Laboratory data

compound, source, unit cell volume [Å³]
"SrAl12O19 (β-alumina, P63/mmc, 64 atoms per cell)", lab-measured, 586.9
"Ho2SiO5 (P21/c, Z = 4, diffraction)", lab-measured, 399
"C4H8O3N2 (P21, 34 atoms per cell, 90 K, diffraction)", lab-measured, 273.1
"CaCo2Si2 (I4/mmm, Z = 2)", lab-measured, 152.4
"KI (Fm-3m, Z = 4)", lab-measured, 353.4
"AgTe3I (Pmna, 20 atoms per cell, diffraction)", lab-measured, 671.1
"MnPd5P (tetragonal anti-CeCoIn5 type, P4/mmm, Z = 1, 300 K, single-crystal XRD)", lab-measured, 104.4
"Pt3U (D0_19, P63/mmc, 8 atoms per cell)", lab-measured, 140.1